Simulation summary

Within r2SCAN meta-GGA, Ti10Ga6C in P-31m, #162 is found to have an E above hull of 0.0 meV atom⁻¹, a cohesive energy of the solid of 4.80 eV atom⁻¹, a Fermi-level density of states of 0.70 per eV per atom, a Sommerfeld parameter γ from the bare DOS at E_F of 28.2 mJ/(mol K²) and a calculated density of 5.71 g/cm^3. Within r2SCAN meta-GGA, Zr2CoCuGe2 in P3m1, #156 is found to have an E above hull of 14 meV atom⁻¹, a cohesive energy of the solid of 5.28 eV atom⁻¹, a Fermi-level density of states of 0.11 per eV per atom, a Sommerfeld parameter γ from the bare DOS at E_F of 1.56 mJ/(mol K²) and a calculated density of 7.77 g/cm^3. Within r2SCAN meta-GGA, NaHgPO4 in Cmcm, #63 is found to have a molar heat capacity at constant volume at 50 K of 32.9 J/(mol K), a molar heat capacity at constant volume at 100 K of 67.2 J/(mol K), a molar heat capacity at constant volume at 200 K of 104.3 J/(mol K), a molar heat capacity at constant volume at 298 K of 126.0 J/(mol K), a molar heat capacity at constant volume at 600 K of 156.1 J/(mol K) and a molar heat capacity at constant volume at 1000 K of 167.3 J/(mol K). Within r²SCAN+rVV10, harmonic, AlSi8S in P-3m1, #164 is found to have an upper-to-lower edge frequency ratio of the lowest phonon band gap (r2SCAN, 1 if no gap) of 1, a zero-point energy (ZPE) calculated with r2SCAN of 60.2 meV atom⁻¹ and a vibrational entropy S_vib at 298 K (r2SCAN) of 202 J/(mol K). Within r2SCAN meta-GGA, Sr3Pt2Ga9 in Immm, #71 is found to have an E above hull of 91 meV atom⁻¹, a cohesive energy of the solid of 3.62 eV atom⁻¹, a Fermi-level density of states of 0.34 per eV per atom, a Sommerfeld parameter γ from the bare DOS at E_F of 11.1 mJ/(mol K²), a calculated density of 7.46 g/cm^3 and a formation energy with SOC of -0.594 eV atom⁻¹. TaW5Mo4 in P4/mmm, #123 (+3% biaxial strain in the (001) plane, other dimensions held) was studied in PBEsol+DMFT, where its Sommerfeld coefficient γ equals 15.13 mJ/(mol K²). Within r2SCAN meta-GGA, ZrCr2Al5 in I4/mmm is found to have an E above hull of 51 meV atom⁻¹, a cohesive energy of the solid of 4.16 eV atom⁻¹, a Fermi-level density of states of 0.36 per eV per atom, a Sommerfeld parameter γ from the bare DOS at E_F of 6.88 mJ/(mol K²) and a calculated density of 4.32 g/cm^3. InScO3 in P63/mmc was studied in DFT (PBEsol), where its entropy at 298.15 K equals 98.90 J/(mol K). Within r2SCAN meta-GGA, Nb2Co3Zn in P6_3/mmc, #194 is found to have an E above hull of 68 meV atom⁻¹, a cohesive energy of the solid of 4.85 eV atom⁻¹, a Fermi-level density of states of 0.90 per eV per atom, a Sommerfeld parameter γ from the bare DOS at E_F of 12.66 mJ/(mol K²) and a calculated density of 8.73 g/cm^3. A film with its surfaces parallel to the (10-11) planes of VSn (about 8 Å thick, with In for the outermost Sn) was studied in PBEsol+DMFT, where its Sommerfeld coefficient γ equals 6.246 mJ/(mol K²). MgLu2Ni9 in R3m, #160 was studied in PBEsol+DMFT, where its Sommerfeld coefficient γ equals 69.04 mJ/(mol K²). Within r2SCAN meta-GGA, Ba2Pd(AsO4)2 in C2/m, #12 is found to have a molar heat capacity at constant volume at 50 K of 65 J/(mol K), a molar heat capacity at constant volume at 100 K of 131 J/(mol K), a molar heat capacity at constant volume at 200 K of 207 J/(mol K), a molar heat capacity at constant volume at 298 K of 248 J/(mol K), a molar heat capacity at constant volume at 600 K of 298 J/(mol K) and a molar heat capacity at constant volume at 1000 K of 313 J/(mol K). Within PBEsol+DMFT, D022 VPt3 in I4/mmm (-1.5% biaxial strain in the (100) plane) is found to have a Sommerfeld coefficient γ of 15.096 mJ/(mol K²). Within PBEsol+DMFT at 600 K with a fixed double counting, YFeGeH in P4/nmm, #129 (double counting: fixed, bands: pbesol, kelvin: 600) is found to have a smaller of the magnetic-ion shares of the valence and conduction band edge states in DMFT, taken as 0 when no gap exists or a wide band sets it of 0.00 % and an electronic heat capacity coefficient by DMFT of 16 mJ/(mol K²). Li6Zr2O7 in C2/c, #15 was studied in r2SCAN meta-GGA, where its lattice vibrational entropy at 50 K equals 9 J/(mol K), its lattice vibrational entropy at 100 K equals 45 J/(mol K), its lattice vibrational entropy at 200 K equals 152 J/(mol K), its lattice vibrational entropy at 298 K equals 252 J/(mol K), its lattice vibrational entropy at 600 K equals 477 J/(mol K) and its lattice vibrational entropy at 1000 K equals 658 J/(mol K). Within r2SCAN meta-GGA, La2NiGe2 in C2/m, #12 is found to have an E above hull of 54 meV atom⁻¹, a cohesive energy of the solid of 4.85 eV atom⁻¹, a Fermi-level density of states of 0.69 per eV per atom, a Sommerfeld parameter γ from the bare DOS at E_F of 8.10 mJ/(mol K²) and a calculated density of 6.97 g/cm^3. Within r2SCAN meta-GGA, CdAlBiSe in R3m, #160 is found to have an entropy at 298.15 K of 160.88 J/(mol K). Within first-order quasi-harmonic phonons in HSE06 (with r²SCAN's k-mesh correction), thortveitite-type Sc2Si2O7 is found to have a HSE06 direction-averaged linear CTE at room temperature of 2.8 ppm/K, a mean linear thermal expansion coefficient from 300 to 1000 K calculated with HSE06 of 4.2 ppm/K, a Grüneisen γ (300 K, HSE06) of 0.60, a HSE06 thermal pressure coefficient at room temperature of 1.41 MPa/K, a HSE06-calculated bulk modulus in the Reuss approximation at room temperature of 168.7 GPa and a heat capacity at constant pressure at 300 K by HSE06 of 183 J/(mol K). In experiments on it, the linear thermal expansion coefficient is 5.4 10⁻⁶/K (polycrystal, 295 to 1523 K, dilatometry up to 1250 °C). TiSe5 in Cmcm was studied in r²SCAN+rVV10, where its E above hull equals 4 meV atom⁻¹, its cohesive energy of the solid equals 3.72 eV atom⁻¹, its Fermi-level density of states equals 0.008 per eV per atom, its Sommerfeld parameter γ from the bare DOS at E_F equals 0.108 mJ/(mol K²) and its calculated density equals 5.03 g/cm^3. V4GaSiN2 in P-6m2, #187 was studied in r2SCAN meta-GGA, where its E above hull equals 92 meV atom⁻¹, its cohesive energy of the solid equals 5.33 eV atom⁻¹, its Fermi-level density of states equals 0.70 per eV per atom, its Sommerfeld parameter γ from the bare DOS at E_F equals 13.20 mJ/(mol K²) and its calculated density equals 6.01 g/cm^3. Ti10Ge6C in P-31m, #162 was studied in r2SCAN meta-GGA, where its E above hull equals 0.0 meV atom⁻¹, its cohesive energy of the solid equals 5.40 eV atom⁻¹, its Fermi-level density of states equals 0.51 per eV per atom, its Sommerfeld parameter γ from the bare DOS at E_F equals 20.6 mJ/(mol K²) and its calculated density equals 6.00 g/cm^3. Rb2Cu3AcF12 in R-3m, #166 was studied in r2SCAN meta-GGA, where its E above hull equals 25 meV atom⁻¹, its cohesive energy of the solid equals 4.22 eV atom⁻¹, its Fermi-level density of states equals 0.04 per eV per atom, its Sommerfeld parameter γ from the bare DOS at E_F equals 1.8 mJ/(mol K²), its calculated density equals 5.00 g/cm^3 and its formation energy with SOC equals -2.709 eV atom⁻¹. Within r2SCAN meta-GGA, RuS2 in Pnnm is found to have a lattice vibrational entropy at 50 K of 1.5 J/(mol K), a lattice vibrational entropy at 100 K of 9.9 J/(mol K), a lattice vibrational entropy at 200 K of 35.7 J/(mol K), a lattice vibrational entropy at 298 K of 58.5 J/(mol K), a lattice vibrational entropy at 600 K of 105.9 J/(mol K) and a lattice vibrational entropy at 1000 K of 143.1 J/(mol K). In experiments on RuS2 (Pa-3), the standard entropy is 56.04 J/(mol K) (powder, 298.15 K, adiabatic calorimetry). Y3Ir2Al3 in Pnma, #62 was studied in r2SCAN meta-GGA, where its E above hull equals 66 meV atom⁻¹, its cohesive energy of the solid equals 5.52 eV atom⁻¹, its Fermi-level density of states equals 0.76 per eV per atom, its Sommerfeld parameter γ from the bare DOS at E_F equals 14.32 mJ/(mol K²), its calculated density equals 7.21 g/cm^3 and its formation energy with SOC equals -0.846 eV atom⁻¹.